Pb2In2STe4 (space group R3m, rhombohedral) by rVV10 → c33 46.00 GPa, c44 9.37 GPa, Poisson's ratio from the Hill-averaged bulk and shear moduli 0.355
α-Fe2O3 (space group R-3c) by HSE06 → c33 329 GPa, c44 88.4 GPa, c66 97.5 GPa [experiment: C33 = 299.2 GPa (single crystal, 298 K, ultrasonic), C44 = 85.69 GPa (hematite, single crystal, 298 K), C66 = 93.5 GPa (hematite, single crystal)]
Mg2SnSe4 (space group I-42m, tetragonal) by HSE06 → c33 37.49 GPa, c44 20.92 GPa, Poisson's ratio from the Hill-averaged bulk and shear moduli 0.290, longitudinal wave speed c_L in a polycrystal 3.293 km s⁻¹, v_t (polycrystal) 1.790 km s⁻¹, elastic-constant Debye temperature T_D 193.3 K
Pb5Ge3O11 (space group P3) by r2SCANh → c33 85.3 GPa, c44 20.8 GPa, c66 21.9 GPa [experiment: C33 = 94.2 GPa (298 K, ultrasonic), C44 = 22.4 GPa (298 K, ultrasonic pulse superposition), C66 = 21.3 GPa (298 K, ultrasonic pulse superposition)]
Sc3Ni2Cd (space group P4/mmm) by GGA-PBEsol → c33 117.0 GPa, c44 55.36 GPa, Poisson's ratio from the Hill-averaged bulk and shear moduli 0.310, longitudinal wave speed c_L in a polycrystal 5.111 km s⁻¹, v_t (polycrystal) 2.683 km s⁻¹, elastic-constant Debye temperature T_D 346.4 K
Pt3Te2 (space group R32, rhombohedral) by GGA-PBEsol → c33 191.4 GPa, c44 31.07 GPa, ħω_p (directional average) 3.631 eV, in-plane Drude plasma frequency 3.615 eV, intraband plasma frequency ω_p (E ∥ c) 3.662 eV, mean ρ_0 × λ over crystal directions 23.06 10⁻¹⁶ Ω m²
RbK4CuAs2 (space group R-3m) by HSE06 → c33 42.80 GPa, c44 2.77 GPa, Poisson's ratio from the Hill-averaged bulk and shear moduli 0.324, longitudinal wave speed c_L in a polycrystal 3.059 km s⁻¹, v_t (polycrystal) 1.560 km s⁻¹, elastic-constant Debye temperature T_D 164.0 K
rock-salt NaCl by PBE0 → c33 51.2 GPa, c44 13.1 GPa, c66 13.1 GPa [experiment: C44 = 12.6 GPa (single crystal, 298 K, adiabatic), C66 = 12.8 GPa (single crystal)]